Table 5. Ionization energy of some elements
Element	IE (eV)
arsenic	9.79
tantalum	7.55
thulium	6.18
fluorine	17.42